{"formula": "monoclinic Br6RbTlZn2", "sg": "C2/c, No. 15", "xc": "r²SCAN+rVV10", "per-atom electron population of the occupied Rb(4p) states": 6.0, "band center ε_4p − E_VBM of occupied Rb states [eV]": -9.49, "per-atom electron population of the occupied Tl(6s) states": 2.0, "band center ε_6s − E_VBM of occupied Tl states [eV]": -3.41, "per-atom electron population of the occupied Tl(6p) states": 0.8, "per-atom electron population of the occupied Zn(3d) states": 10}
{"formula": "tetragonal BiIn", "sg": "P4/nmm, No. 129", "case": "+2.25% shear strain between [100] and [001]", "xc": "optB88-vdW", "remark": "without LO-TO splitting", "highest phonon wavenumber at q = 0 (without LO–TO splitting) [cm⁻¹]": 111}
{"formula": "tetragonal As2RuSr", "sg": "P4/nmm, No. 129", "xc": "r²SCAN", "reflectance at 450 nm [%]": 39, "reflectance at 550 nm [%]": 54, "reflectance at 633 nm [%]": 50, "reflectance at 650 nm [%]": 50}
{"formula": "Ba3AlSb3", "sg": "Cmce", "xc": "r²SCAN + SOC", "remark": "The undoped crystal's own electrons and holes change the coefficient by 10 μV/K or more up to 10¹⁸ per cm³ at 600 K and up to 10¹⁹ at 900 K, and the second set's often at heavier doping and lower temperature too. Those values hang on the gap, and on giving electrons and holes the same relaxation time. r2SCAN usually makes a gap too narrow. HSE06 gives these bands a gap of 0.80 eV", "undoped thermopower at 300 K with ∇T along a [μV/K]": -522, "undoped thermopower at 600 K with ∇T along a [μV/K]": -230, "undoped thermopower at 900 K with ∇T along a [μV/K]": -152, "intrinsic Seebeck coefficient along the b axis at 600 K [μV/K]": 50}
{"formula": "chiolite Al3F14Na5(001)", "case": "top layer half a layer of Na, then F", "xc": "r²SCAN", "out-of-plane displacement of outer sodium atoms (positive away from the slab centre) [Å]": -0.43}
{"formula": "MgInAlP2Se", "sg": "Pc", "xc": "r²SCAN+rVV10", "crystallographic density Dx [g/cm^3]": 3.57, "formation energy ΔEcp relative to the most competing phases [meV/atom]": 50, "cohesive energy [eV/atom]": 3.81}
{"formula": "thortveitite-type Mn2O7P2", "case": "Bi_Mn defect, 1 in 8", "xc": "PBEsol", "remark": "not the ground state", "cell spin magnetic moment [μB]": 36, "maximum local spin moment [μB]": 4.369}
{"formula": "orthorhombic CoNdO3", "xc": "r²SCAN+U", "remark": "4f levels left out", "crystallographic density Dx [g/cm^3]": 7.74, "measured": "density = 7.738 g/cm³ (perovskite, from unit-cell volume)"}
{"formula": "triclinic C26H36Br2N4O6", "sg": "P-1, No. 2", "xc": "r²SCAN+rVV10", "C–Br nearest-neighbor distance [Å]": 1.89}
{"formula": "tetragonal perovskite O3PbTi", "xc": "r²SCAN", "volume [A^3/atom]": 13, "measured": "volume = 12.66 Å³/atom (90 K, diffraction)"}
{"formula": "trigonal CClFY2", "sg": "P3m1, No. 156", "xc": "r²SCAN+rVV10", "average Bader volume per Y atom [Å³]": 13.9, "average Bader volume per C atom [Å³]": 20.2, "average Bader volume per Cl atom [Å³]": 27.4, "average Bader volume per F atom [Å³]": 14.1}
{"formula": "Pbam Ru5Si3(010) with an I4/mcm dizirconium silicide (101) overlayer", "xc": "r²SCAN+rVV10", "work of separation per unit area [J/m^2]": 4.52, "minimum distance across the interface d_min [Å]": 2.37, "V_CPD [eV]": -1.35}
{"formula": "BaMg2Sb2", "sg": "P-3m1", "xc": "GW (G0W0 from r²SCAN)", "calculated band-gap energy [eV]": 1.7}
{"formula": "Ni3S2", "sg": "P-421m", "xc": "r²SCAN", "average Bader volume per Ni atom [Å³]": 11.0, "average Bader volume per S atom [Å³]": 16.8}
{"formula": "CaPdSn", "sg": "Pnma", "xc": "r²SCAN", "DOS at the Fermi level [per eV per atom]": 0.37}
{"formula": "MnFeOTe", "sg": "P21/m", "xc": "r²SCAN", "Vzz(Mn) [×10²¹ V/m²]": -7.53, "electric field gradient asymmetry η at the manganese nucleus": 0.61, "unsigned quadrupole coupling constant (QCC) of Mn [MHz]": 60.1, "highest ν_NQR(Mn) [MHz]": 17.0, "Vzz(Fe) [×10²¹ V/m²]": 2.66, "electric field gradient asymmetry η at the iron nucleus": 0.27}